Simulation summary

compound; space group; case; functional; calculated E_gap [eV]; experiment
orthorhombic Np1 O8 Pb1 Y2; Cmmm; -; HSE; 2.97; -
tetragonal Hf2 In1 W1; P4/mmm; -; optB88-vdW; 0.00; -
1T-HfS2; P-3m1; -; DD-r²SCANH with spin-orbit coupling; 1.76; band gap 2.0 eV (1T layered)
beta-platinum(IV) oxide; Pnnm; (1 0 0) facet, 11.2 Å thick film; GGA-PBEsol; 0.00; PtO2 (P-3m1): band gap 1.3 eV (film, optical)
K2AuU2Se6; C2/m; -; HSE; 0.84; -
orthorhombic In1 O5 Rh1 Sr2; Cmc2_1; -; HSE; 2.75; -
triclinic Fe9 O10; P-1; -; HSE; 1.79; -
trigonal Al2 Ga1 N3; P3m1; uniaxial strain ε = -1% along [0001]; HSE; 4.32; Al2 Ga1 N3 (alloy, P63mc): band gap 4.87 eV (film, optical transmittance and reflectance)